Calculated properties

tetragonal CoI6 in P-42_1c, #114 by r²SCAN+U => ρ 3.85 g/cm³
trigonal CaAg4SnTe4 in P-3m1, #164 by HSEsol => heat of formation -0.51 eV/atom
trigonal Cs3PoBr in P3m1, #156 by DFT-HSE06 => calculated band gap Eg 2.14 eV
monoclinic MgNiFe4O8 in C2/m, #12 by r²SCAN+U => heat of formation -1.85 eV/atom
tetragonal FeSe in P4/nmm, #129 by DFT-r2SCAN => atomic volume 22.3 A^3/atom; vs lab value: volume 19.65 Å³/atom (293 K, diffraction)
trigonal Er2LuHg6 in P-3m1, #164 by DFT-r2SCAN (remark: 4f moments left out) => magnetic moment per atom 0.00 μB per atom
hexagonal Mg6AuPb2 in P-62m, #189 by PBEsol with the coupling to phonons => electronic heat capacity coefficient γel 9.56 mJ/(mol K²)
CsCl-type RuSi in Pm-3m by DFT-PBE => atomic volume 12.7 A^3/atom
orthorhombic Np3Pt2Ga9 in Immm, #71 by DFT-r2SCAN => atomic volume 18.8 A^3/atom
Hf3Ti2N5 in I4/mmm by PET-OMat-S (machine-learned potential) => atomic volume 11.0 A^3/atom
tetragonal InBi in P4/nmm, #129 by vdW-DF-cx => ρ 9.15 g/cm³, N(EF) 0.24 per eV per atom
orthorhombic Hf3ZrCN3 in Pmm2, #25, -3% (001) biaxial strain by DFT-PBEsol => DOS within ~0.2 eV of EF 0.261 states/eV per atom, strain energy 40.53 meV/atom, half-trace of the in-plane stress tensor (compression negative) -19.15 GPa
monoclinic ScTaC2 in C2/m, #12 by DFT-r2SCAN => magnetic moment per atom 0.00 μB per atom
NaLiBeI4 in I-4 by r²SCAN+rVV10 => ρ 3.50 g/cm³, energy of cohesion 2.82 eV/atom
antiperovskite Fe3RhN by r²SCAN+rVV10 => atomic volume 11.2 A^3/atom
monoclinic Ba5Ac2Nb16O40 in Pm, #6 by DFT-r2SCAN => magnetic moment per atom 0.00 μB per atom